Tables give the first ionization energy of promethium as 5.58 eV. What is the first ionization energy of samarium? It is 5.64 eV. Europium has a first ionization energy of 5.67 eV. For gadolinium, the first ionization energy is 6.15 eV. In the gas phase, terbium has a first ionization energy of 5.86 eV as a free atom. Dysprosium's first ionization energy is 5.94 eV. The measured first ionization energy of holmium is 6.02 eV. For erbium, the first ionization energy is 6.11 eV. In the gas phase, thulium has a first ionization energy of 6.18 eV as a free atom. The first ionization energy of ytterbium is 6.25 eV.